Computed values

Task: estimate the PBEsol result for Zn2CdS2Te (P3m1).
Answer: B0 61 GPa

Task: estimate the PBE+D3(BJ) result for a sheet of PbI2 (P63mc) (4 layers).
Answer: cleaving energy 0.20 J/m^2

Task: estimate the r2SCAN result for Cu4Zn3 (R-3m).
Answer: net magnetic moment μ 0.00 μB/atom

Task: estimate the DD-RSH-CAM with spin-orbit coupling result for Th2AlSiN5 (Ima2).
Answer: calculated DD-RSH-CAM direct–fundamental gap difference Eg,dir − Eg 0.07 eV

Task: estimate the HSE06 result for BeAl2O4 (beryllium aluminum oxide) (Fd-3m).
Answer: mean atomic volume 8.1 A^3/atom
Experiment gives BeAl2O4 (Pnma) a volume of 8.16 Å³/atom (diffraction).

Task: estimate the r²SCAN with the coupling to phonons result for TlCu4Se3 (thallium copper selenide) (P4/mmm).
Answer: γ (r2SCAN) 8.77 mJ/(mol K²)

Task: estimate the PET-OMAD-S (machine-learned potential) result for KPbAs (potassium lead arsenide) (P6_3/mmc).
Answer: lowest optical-branch frequency at the BZ center (negative for an imaginary mode) -53.24 cm-1

Q: What does HSE06 give for RbNaSn2P2 (rubidium sodium tin phosphide) (P-3m1)?
A: The calculated E_gap is 0.98 eV.

Task: estimate the r2SCAN result for Ga (gallium) (Cmce) ([100] axis strained uniaxially by -1%).
Answer: density of states within about 0.2 eV of the Fermi energy 0.140 states/eV per atom, direction-averaged Drude plasma frequency 5.280 eV, ρ × λ (directional average) 22.34 10⁻¹⁶ Ω m² and uniaxial stress σ (positive in tension) -0.929 GPa

Q: What does r²SCAN+rVV10 give for CI4 (I-42m)?
A: The calculated E_gap is 1.02 eV.

Task: estimate the r²SCAN+rVV10 result for ZrBr4 (zirconium tetrabromide) (P2_1/c).
Answer: εs 40.8

Q: What does r2SCAN give for 2H-barium manganite (P6_3/mmc)?
A: The net magnetic moment μ is 0.00 μB/atom.